First-principles data

tetragonal SrCa2NSb [P4/mmm] was studied in PBEsol, where its lowest optical-branch frequency at the BZ center (negative for an imaginary mode) equals 72.25 1/cm.
triclinic FeN4 [P-1] was studied in TM (remark: doubtful: the average over energy may be far from the value at the Fermi level itself, and can even change the other way), where its DOS within ~0.4 eV of E_F equals 0.297 states/eV per atom.
Tin on the sulfur site (Sn_S) in tetragonal PtS [P42/m] (site fraction 1/16) was studied in r2SCAN, where its substitution energy E_sub equals 2.3 eV.
Within r2SCAN+rVV10, Na3NdAc2Se6 [C2/m] is found to have a conduction-band effective mass of 0.54 m₀.
Within r2SCAN, monoclinic Ni2PdCu5 [C2/m] is found to have a worst-axis ρ_0λ of 9.69 ×10⁻¹⁶ Ω m².
Within r2SCAN, AuBe [P213] is found to have a DOS at E_F with SOC of 0.25 per eV per atom.
Within PBEsol with spin–orbit coupling, cubic Sr3Ta4O12 [Im-3] is found to have an electron–phonon coupling constant λ of 0.21, a percentage of the electron-phonon coupling constant λ from the three lowest branches of 8 %, a superconducting T_c of 0.00 K, an anisotropic superconducting transition temperature of 0.00 K, an electronic heat capacity coefficient renormalised by electron-phonon coupling of 9.7 mJ/(K² mol of formula units) and a density of states at the Fermi level for both spins of 0.18 per eV per atom.
Within r2SCAN+rVV10, amorphous 85.1SiO2–8B2O3–6.9Al2O3 (mol%) (remark: a learned potential made the glass) is found to have a specific heat capacity in the harmonic approximation at 500 K of 0.999 J g⁻¹ K⁻¹ and a specific heat capacity in the harmonic approximation at 600 K of 1.07 J g⁻¹ K⁻¹.
trigonal K2BaMnV2O8 [P-3m1] (biaxial ε_∥ = -2%, (11-20) plane) was studied in r2SCAN, where its atomic volume equals 14 Å³/atom. In experiments on unstrained K2BaMnV2O8 (P-3m1), the volume is 15.02 Å³/atom (293 K, diffraction).
Within r2SCAN, BiCuNpO6 [P-31c] is found to have an atomic volume of 14 Å³/atom.
Within r2SCAN, monoclinic YAu8In2 [C2/m] is found to have a number of electrons in occupied 4d states per Y atom of 2.2, an E_F-referenced center of mass of the occupied Y 4d partial DOS of -3.58 eV, a number of electrons in occupied 5d states per Au atom of 9.7, an E_F-referenced center of mass of the occupied Au 5d partial DOS of -4.86 eV, a number of electrons in occupied 5s states per In atom of 1.3 and an E_F-referenced center of mass of the occupied In 5s partial DOS of -6.17 eV.
Within HSE06 with spin–orbit coupling, electrons in the conduction band of triclinic MoTe4Br [P-1] is found to have a thermopower S with 1e+18 carriers/cm³ at 900 K of -678 μV K⁻¹, a thermopower S with 1e+19 carriers/cm³ at 900 K of -487 μV K⁻¹, a thermopower S with 1e+20 carriers/cm³ at 900 K of -291 μV K⁻¹ and a thermopower S with 1e+21 carriers/cm³ at 900 K of -108 μV K⁻¹.